Calculations on Y2Co6Al3B (P-6m2) (-3% uniaxial strain along [0001]) with MACE-MPA-0 (machine-learned potential) yield a volume per atom of 14 Å3/atom.
Calculations on AlB2-type zirconium diboride (P6/mmm) (-2% uniaxial strain parallel to [0001]) with GGA-PBEsol yield a volume per atom of 10 Å3/atom. Measurements on unstrained ZrB2 (P6/mmm) find a volume of 10.18 Å³/atom (diffraction).